We ran DFT (PBEsol) on pyrite FeS$_{2}$ and found that its spin magnetic moment μ$_{S}$ on the iron atom is 0.00 Bohr magnetons.
Measurements on FeO4V2 (Fd-3m) find an ordered moment of 0.85 μB (spinel, for V). When cubic FeO$_{4}$V$_{2}$ is calculated with HSEsol, the spin magnetic moment μ$_{S}$ on the iron atom is 3.35 Bohr magnetons and the spin magnetic moment μ$_{S}$ on the vanadium atom is 1.55 Bohr magnetons.